We ran r2SCAN+rVV10 on PdSi3P4 in I-42m and found that its calculated E_gap is 0.44 eV.
When ScCoSb in F-43m is calculated with DFT (r2SCAN), the calculated E_gap is 0.00 eV.
We ran DD-r2SCANH with spin-orbit coupling on sodium aluminum molybdate (NaAlMo2O8) in P-3m1 and found that its calculated E_gap is 6.99 eV. When NaAlMo2O8 (monoclinic, C2/c) is measured, the optical gap is 4.5 eV (ceramic, diffuse reflectance).
We ran DD-RSH-CAM with spin-orbit coupling on RbNaIn2Te4 in I422 and found that its calculated E_gap is 1.82 eV.
We ran SCAN on LiGa2Ge in Fm-3m and found that its calculated E_gap is 0.00 eV.
When LiIrSe2 in P-3m1 is calculated with hybrid DFT (HSE06), the calculated E_gap is 1.68 eV.
We ran r2SCAN+D3(BJ) on a 2D form of arsenic (As) in Cmce (1L) and found that its calculated E_gap is 1.04 eV. When bulk As (black arsenic, Cmce) is measured, the band gap is 0.3 eV (direct, bulk).
When Na5SrCaP3 in I-4m2 is calculated with DFT-PBE, the calculated E_gap is 0.65 eV.
When GaSbO3 in Pc is calculated with DD-r2SCANH with spin-orbit coupling, the calculated E_gap is 4.20 eV.
When vacancy-ordered double perovskite cesium hexachlorotellurate(IV) in Fm-3m is calculated with DD-r2SCANH with spin-orbit coupling, the calculated E_gap is 4.26 eV. When Cs2TeCl6 (Fm-3m) is measured, the optical gap is 3.15 eV (powder, 300 K, UV-vis absorption).
When Be3BrF5 in C2 is calculated with hybrid DFT (HSE06), the calculated E_gap is 7.07 eV.
We ran DD-RSH-CAM with spin-orbit coupling on Tl3SbS3 in R3m and found that its calculated E_gap is 0.97 eV. Experimentally, it has a band gap of 1.48 eV (direct).
When CoBeB2 in Pmc21 is calculated with DFT (r2SCAN), the calculated E_gap is 0.00 eV.
When Ge3C in P-4m2 is calculated with GFN1-xTB (tight binding), the calculated E_gap is 0.00 eV.
When hexagonal dilithium peroxide in P63/mmc (+3% (11-20) biaxial strain) is calculated with GW (G0W0 from PBE), the calculated E_gap is 5.10 eV. In experiments on unstrained LiO (P63/mmc), the optical gap is 3.0 eV (powder, 295 K, UV/Vis diffuse reflectance).
We ran r2SCAN+rVV10 on Eu2SnF6 in I4/mmm and found that its calculated E_gap is 0.00 eV.
We ran DFT (r2SCAN) on Hf2TiCN2 in P-3m1 (fixed Hf2ZrCN2 cell) and found that its calculated E_gap is 0.00 eV.
When rubidium hyperoxide (RbO2) in I4/mmm is calculated with hybrid DFT (HSE06), the calculated E_gap is 0.00 eV.
When B2O3 in I-42d is calculated with DFT-PBE, the calculated E_gap is 5.55 eV. In experiments on B2O3 (amorphous), the optical gap is 7.2 eV.
We ran DFT (r2SCAN) on TlSe-type KInS2 in I4/mcm and found that its calculated E_gap is 2.72 eV.
We ran r2SCAN+rVV10 on HgAs2O6 in P-31m and found that its calculated E_gap is 1.51 eV.
We ran hybrid DFT (HSE06) on LiHgP in F-43m and found that its calculated E_gap is 0.00 eV.
We ran LDA (VWN) on Rb2NaRhF6 in Fm-3m and found that its calculated E_gap is 1.78 eV.
When CsBi2BS5 in P21/m is calculated with r2SCAN+rVV10, the calculated E_gap is 2.05 eV.
We ran DFT (r2SCAN) on CaMgGe in P4/nmm and found that its calculated E_gap is 0.36 eV.
We ran PBE+D3(BJ) on indium(II) telluride (InTe) in P63/mmc (+0.8% axial strain in the [11-20] direction) and found that its calculated E_gap is 0.21 eV. Measurements on InTe (P63/mmc) find a band gap of 2.1 eV (film, 1 layer, scanning tunnelling spectroscopy).
We ran GW (G0W0 from PBEsol) on Al3BN4 in P-43m and found that its calculated E_gap is 4.69 eV.
We ran hybrid DFT (HSE06) on BaSrPb in Pnma and found that its calculated E_gap is 0.46 eV.
When cuprite red copper oxide (uniaxial [001] strain of +1.5%, laterally clamped) is calculated with GW (G0W0 from PBEsol), the calculated E_gap is 1.31 eV. As measured, unstrained Cu2O (cuprite, Pn-3m) has a band gap of 2.2 eV.
We ran GW (G0W0 from PBEsol) on w-boron nitride and found that its calculated E_gap is 6.72 eV. In experiments on BN (hexagonal, P63/mmc), the band gap is 5.9 eV.
We ran hybrid DFT (HSE06) on lithium metatantalate (LiTaO3) in C2/m and found that its calculated E_gap is 5.78 eV. Measurements on LiTaO3 (R3c) find a band gap of 4.71 eV (UV absorption edge).
When SrIr2 in Fd-3m is calculated with DFT (LDA), the calculated E_gap is 0.00 eV. In experiments on it, the band gap is 0 eV (Laves, a metal, no gap).